First-principles data

* Li2Mg4Hf9N14 in P-3m1: r2SCAN+rVV10 minimum plasma energy over polarizations 0.25 eV, solar absorptivity of a planar surface 64 %, −Re(ε)/Im(ε) at a wavelength of 633 nm 0.00, power reflection coefficient at 633 nm 52 %, visible light transmittance of a film 10 nm thick 34 %, ΔR between polarizations at 633 nm 13 points
* AuNaSe₂ in C2/m: HSE06 net magnetic moment μ 0.00 μB/atom
* PdK₃P₂I in P2₁/m, gap: HSE06, wavelength: 589, thickness: 500: r2SCAN+rVV10 with independent particles and HSE06's gap, at long wavelengths long-wavelength refractive index (IPA) 2.38, zero-frequency birefringence at the independent-particle level 0.376
* Nb₂CAs MAX phase: r2SCAN enthalpy of formation -0.75 eV/atom
* CuPt-ordered InAlP2 in R3m, (11-20) surface, 8.0 Å film: PBEsol E_vac − E_CBM 4.18 eV
* PdIrLu₂ in I4/mmm: r2SCAN V/N 19.1 Å³/atom
* Hg₅CsCl₁₁ in C2/m: r2SCAN+rVV10 V/N 27.7 Å³/atom [measured: volume 28.81 Å³/atom (diffraction)]
* Ruddlesden-Popper ZrBa₂O₄ in I4/mmm: r2SCAN calculated smallest direct band-gap energy E_g,dir 3.77 eV
* hcp elemental magnesium: RPBE (ρλ)_c 9.153 10⁻¹⁶ Ω m²
* VCu₂LiO₃ in Pnnm: r2SCAN net magnetic moment μ 0.00 μB/atom
* ZnSrI₄ in I4̄2m: r2SCAN+rVV10 calculated density 4.66 g/cm^3, energy above the lowest-energy combination of other phases 47 meV per atom, cohesive energy of the solid 2.83 eV/atom
* germanium(II) sulfide (GeS) in P1: r2SCAN+D4 enthalpy of formation -0.27 eV/atom [measured: GeS (Pnma): formation enthalpy -69 kJ/mol (298 K)]
* LuB₃O₆ in Cc: PBE calculated band-gap energy 5.36 eV
* FeNdBa₂O₅ in Ima2: r2SCAN+U (remark: 4f moments left out) net magnetic moment μ 0.00 μB/atom
* MgGeO2 in R-3m: LDA+U softest optical mode frequency at q = 0 (negative if unstable) -93.78 1/cm, direction-averaged optical dielectric constant 6.425, directionally averaged long-wavelength refractive index 2.535
* PaInF₆ in Cmme: DD-r2SCANH with spin-orbit coupling calculated band-gap energy 4.05 eV